Be36V3Ta8Mg2C30 (space group P4/mmm, No. 123) | DFT-r2SCAN | total magnetic moment per atom 0.00 μB per atom
Sn2FeLa6 (space group P-62m, No. 189) | DFT-r2SCAN | total magnetic moment per atom 0.00 μB per atom
WTlCsBr6 (space group P-31c, No. 163) | r2SCAN+U+rVV10 | total magnetic moment per atom 0.22 μB per atom
Fe12O15(OH)6·H2O (space group C2, No. 5) | r2SCAN+U+rVV10 | total magnetic moment per atom 0.00 μB per atom
MnNa6S4 (space group P63mc, No. 186) | DFT-r2SCAN | total magnetic moment per atom 0.00 μB per atom
ZrMn2S4 (space group P4122, No. 91) | DFT-r2SCAN | total magnetic moment per atom 0.00 μB per atom
AlZn2AgSe4 (space group I-42m, No. 121) | DFT-r2SCAN | total magnetic moment per atom 0.00 μB per atom
Rh2Ni6Fe (space group C2/m, No. 12) | DFT-r2SCAN | total magnetic moment per atom 1.05 μB per atom
VSe4At (space group C2/c, No. 15) | r2SCAN+rVV10 | total magnetic moment per atom 0.03 μB per atom
PbNi5 (space group R32, No. 155) | DFT-PBEsol | total magnetic moment per atom 0.08 μB per atom
PtFeO3 (space group R-3, No. 148) | vdW-DF2 (remark: not the ground state) | total magnetic moment per atom 0.00 μB per atom
TaMnSe4 (space group C2/m, No. 12) | r2SCAN+rVV10 | total magnetic moment per atom 0.65 μB per atom
TiVN2 (space group P2/c) | DFT-r2SCAN | total magnetic moment per atom 0.00 μB per atom
V4Mn3Rh (space group P4/mmm) | DFT-r2SCAN | total magnetic moment per atom 0.04 μB per atom
Al2CaLi2Si2 (space group R-3m, No. 166) | DFT-r2SCAN | total magnetic moment per atom 0.00 μB per atom
K3Mg2F7 (space group I4/mmm) | r2SCAN+rVV10 | total magnetic moment per atom 0.00 μB per atom
TlPt8Mg7 (space group I4/mmm, No. 139) | DFT-r2SCAN | total magnetic moment per atom 0.00 μB per atom
FeLa2MgO6 (space group C2/m, No. 12), at p = 6 GPa | DFT-r2SCAN (remark: doubtful) | total magnetic moment per atom 0.20 μB per atom
Cu2Co (space group P-6m2, No. 187), (11-20) surface, slab thickness = 4.9 Å | DFT-PBEsol | total magnetic moment per atom 0.56 μB per atom
Ti4Li2O9 (space group P-3c1, No. 165) | DFT-HSE06 | total magnetic moment per atom 0.00 μB per atom
Re2CoO8 (space group P-3m1, No. 164) | r2SCAN+U+rVV10 | total magnetic moment per atom 0.27 μB per atom [experiment: saturation moment per atom = 0.1818 μB (powder, 2 K, VSM M-H curve to 9 T)]
Ta2MnFeRu4 (space group I4/mmm) | r2SCAN+rVV10 | total magnetic moment per atom 1.09 μB per atom
FePd (space group I41/amd) | r2SCAN+SOC | total magnetic moment per atom 1.76 μB per atom [experiment: FePd (alloy, Fm-3m): saturation moment per atom = 1.685 μB (magnetic induction)]
Ca2EuCu2O4Cl2 (space group I4/mmm) | r2SCAN+U | total magnetic moment per atom 0.00 μB per atom